DFT results

1T-titanium diselenide [P-3m1], -0.75% [1-100] uniaxial strain by HSE06+D3(BJ) → calculated band gap 0.0 eV [lab value: unstrained TiSe2 (1T, normal state (1x1x1), P-3m1): band gap 0.08 eV (300 K, ARPES)]
K2Na2ZnAs2 [R-3m] by HSE06 → calculated band gap 1.3 eV
β-mercury sulfide by HSE03 → calculated band gap 0.2 eV [lab value: HgS (F-43m): optical gap 0.54 eV (film, absorption edge from transmission and reflection)]
BaSr5O6 [C2/m] by MS2 → calculated band gap 3.2 eV
Ag2PHSe4 [P1] by HSE06 → calculated band gap 2.0 eV
Tl3B3S10 [P-1] by HSE06 → calculated band gap 2.7 eV
Zr2TcIr [Fm-3m] by r²SCAN → calculated band gap 0.0 eV
Cs2LiAlCl6 [Fm-3m], under an applied pressure of 1 GPa by HSE12s → calculated band gap 5.6 eV
Ga5Al2P4Sb3 [R3m] by AM05 → calculated band gap 0.0 eV
AlBN2 [Pmn21], +3% biaxial strain in the (100) plane by HSE06 → calculated band gap 5.2 eV
UNpO4 [R-3m] by r2SCAN+U → calculated band gap 0.8 eV
YScRuO6 [P-31c] by r²SCAN → calculated band gap 0.0 eV
MgAgZn2Te4 [Ama2], keeping the MgAgZn2Se4 lattice by r²SCAN → calculated band gap 0.0 eV
CdGa4As4Se [R3m] by HSE06 → calculated band gap 1.2 eV
spinel cobalt gallate by HSE06 → calculated band gap 3.6 eV [lab value: band gap 3.55 eV (spinel)]
TiPdAu [I4mm] by vdW-DF-cx → calculated band gap 0.0 eV